Calculated properties

## tetragonal CdLaSbO (P4/nmm)
r²SCAN results
volume per atom: 23.1 A^3/atom

## Ba2CoNpO6 (Fm-3m)
r²SCAN results
volume per atom: 14.4 A^3/atom

## rock salt PbSe (Fm-3m), under uniaxial strain of +1.2% in the [001] direction
PBE results
volume per atom: 30.2 A^3/atom
expt.: unstrained PbSe (Fm-3m): volume = 28.71 Å³/atom (diffraction)

## hexagonal VTiSb (P63/mmc)
r²SCAN results
volume per atom: 17.8 A^3/atom

## HfZr2GeO8 (Pmm2)
PET-OMat-S (machine-learned potential) results
volume per atom: 11.3 A^3/atom

## TaHfWC3 (I4mm)
PBEsol results
volume per atom: 11.0 A^3/atom

## trigonal Co2TeO6 (P-31m)
r²SCAN results
volume per atom: 9.3 A^3/atom

## beta-PbO2
r²SCAN results
volume per atom: 14.2 A^3/atom
expt.: volume = 13.87 Å³/atom (diffraction)

## monoclinic GeNb2O7 (C2/c)
r²SCAN results
volume per atom: 11.1 A^3/atom

## monoclinic WFeHg2O6 (C2/m)
r2SCAN+U results
volume per atom: 21.9 A^3/atom

## Cr5Si3 (I4/mcm)
r²SCAN results
volume per atom: 12.1 A^3/atom
expt.: volume = 12.18 Å³/atom (diffraction)

## tetragonal Be2YbSi2 (I4/mmm)
r²SCAN results
volume per atom: 14.4 A^3/atom

## tetragonal MnSO4 (I-42m)
r2SCAN+U results
volume per atom: 11.1 A^3/atom
expt.: MnSO4 (Cmcm): volume = 12.09 Å³/atom (diffraction)

## hexagonal La2O2S
PBE results
volume per atom: 20.0 A^3/atom
expt.: volume = 19.70 Å³/atom (diffraction)

## KLi2YF6 (Fm-3m)
HSE06 results
volume per atom: 10.4 A^3/atom

## orthorhombic Si2GeSn (Pmm2), (001)-plane biaxial strain: +1.5%
PET-OMAD-S (machine-learned potential) results
volume per atom: 24.2 A^3/atom

## monoclinic PtLa2 (P21/c)
r²SCAN results
volume per atom: 31.4 A^3/atom

## rock salt ScSb, at a pressure of 3 GPa
MACE-MPA-0 (machine-learned potential) results
volume per atom: 24.5 A^3/atom
expt.: ScSb (Fm-3m) at ambient pressure: volume = 24.87 Å³/atom (diffraction)

## BeSiN2 (P212121)
r²SCAN results
volume per atom: 8.7 A^3/atom
expt.: BeSiN2 (Pna21): volume = 8.36 Å³/atom (diffraction)

## hexagonal Ga2La (P6/mmm)
PBEsol results
volume per atom: 23.0 A^3/atom
expt.: volume = 23.71 Å³/atom (diffraction)

## cubic Re4V3Si (Im-3m)
r²SCAN results
volume per atom: 13.6 A^3/atom

## monoclinic BiPbPd2 (Cm)
r²SCAN results
volume per atom: 21.2 A^3/atom

## 3C-SiC (F-43m)
PET-OMat-S+D3(BJ) (machine-learned potential) results
volume per atom: 10.3 A^3/atom
expt.: volume = 10.35 Å³/atom (diffraction)

## orthorhombic PdHfSi (Pnma)
PET-OMAD-S (machine-learned potential) results
volume per atom: 15.8 A^3/atom
expt.: volume = 16.05 Å³/atom (diffraction)